Calculated properties

| Crystal | Space group | Case | Method | Remark | Result | measured |
|---|---|---|---|---|---|---|
| monoclinic RbSn$_{2}$F$_{5}$ | P2$_{1}$/m | - | r²SCAN+rVV10 | - | density 4.68 g/cm³; energy above competing phases 40 meV/atom; cohesive energy 4.12 eV/atom | - |
| cubic Cs$_{2}$NaBiCl$_{6}$ | Fm$\bar{3}$m | - | r²SCAN+rVV10 | - | density 3.78 g/cm³; energy above competing phases -12 meV/atom; cohesive energy 3.25 eV/atom | - |
| tetragonal TmAgH | P4/mmm | - | r2SCAN meta-GGA | 4f levels left out | calculated band gap 0.00 eV | - |
| monoclinic RbWO$_{3}$F | Cm | - | HSE06 hybrid DFT | - | calculated band gap 2.81 eV | - |
| Ag2CuF6 | P21/c | - | r2SCAN meta-GGA | - | density 5.37 g/cm³; cohesive energy 3.13 eV/atom; states at Fermi level 0.36 per eV per atom | - |
| beta-PdCu | - | -2% uniaxial strain along [110] | DFT-LDA | - | volume 12.6 Å³ per atom | unstrained PdCu (Pm-3m): volume 13.34 Å³/atom (diffraction) |
| hexagonal Hf$_{2}$TaB$_{6}$ | P6/mmm | - | DFT (PBE) | - | bulk modulus 267 GPa | - |
| spinel ZnGa$_{2}$O$_{4}$ | - | temperature: 300, bands: hse06, carriers: holes, doping: 19 | derived from HSE06 and from r²SCAN's bands fitted to HSE06's (with spin-orbit coupling) | - | calculated band gap with spin-orbit coupling 4.40 eV | - |
| rhombohedral KBiS$_{2}$ | R$\bar{3}$m | - | PET-OMAD-S (machine-learned potential) | - | formation energy -0.84 eV per atom | - |
| rhombohedral CrP$_{2}$H | R$\bar{3}$m | - | r²SCAN+rVV10 | - | net magnetic moment 0.00 μB per atom | - |
| orthorhombic Rb$_{2}$BeSe$_{2}$ | Ibam | - | r²SCAN+rVV10 | - | volume 28.8 Å³ per atom | - |
| tetragonal Zn$_{4}$N$_{2}$Te | I$\bar{4}$ | - | r2SCAN meta-GGA | - | volume 20.4 Å³ per atom | - |
| rhombohedral NaTaN$_{2}$ | R$\bar{3}$m | -1.6% biaxial strain in the (11-20) plane | rev-vdW-DF2 | - | calculated band gap 1.32 eV | - |
| trigonal ordered In$_{0.5}$Ga$_{0.5}$N | P3m1 | - | PET-OMAD-S (machine-learned potential) | - | volume 13.4 Å³ per atom | - |
| cubic Co$_{3}$RhN | Pm$\bar{3}$m | - | r2SCAN meta-GGA | - | density 9.16 g/cm³; cohesive energy 4.82 eV/atom; states at Fermi level 0.95 per eV per atom | - |
| NO3Br | Cmc21 | - | vdW-DF2 | - | net magnetic moment 0.00 μB per atom | - |
| Li2GeO3 | P21/c | - | r2SCAN meta-GGA | - | net magnetic moment 0.00 μB per atom | - |
| trigonal Eu$_{6}$N$_{3}$Br$_{2}$F | P$\bar{3}$m1 | - | r2SCAN meta-GGA | - | bulk modulus 62 GPa | - |
| Be | P6/mmm | - | r2SCAN meta-GGA | - | density 1.85 g/cm³; energy above competing phases 192 meV/atom; cohesive energy 3.61 eV/atom; states at Fermi level 0.19 per eV per atom | Be (P63/mmc): density 1848 kg/m³ (standard conditions), cohesive energy 77.5 kcal/mol (298 K) |
| rhombohedral SrIrZn$_{2}$ | R$\bar{3}$m | - | r2SCAN meta-GGA | - | density 8.71 g/cm³; cohesive energy 3.29 eV/atom; states at Fermi level 0.40 per eV per atom | - |
| cubic ThPb | Fm$\bar{3}$m | - | r²SCAN+rVV10 | - | volume 33.6 Å³ per atom | ThPb (I41/amd): volume 29.15 Å³/atom (diffraction) |
| tetragonal KBe$_{2}$F$_{5}$ | I$\bar{4}$2m | - | r²SCAN+rVV10 | - | volume 15.6 Å³ per atom | - |
| rhombohedral Zr$_{3}$CS$_{2}$ | R$\bar{3}$m | - | phonons alone in PBEsol, at 300 K | - | mean free path of electrons at 300 K 19.1 nm | - |
| LaF3 | P-3c1 | - | r2SCAN meta-GGA | - | volume 13.7 Å³ per atom | volume 13.69 Å³/atom (diffraction) |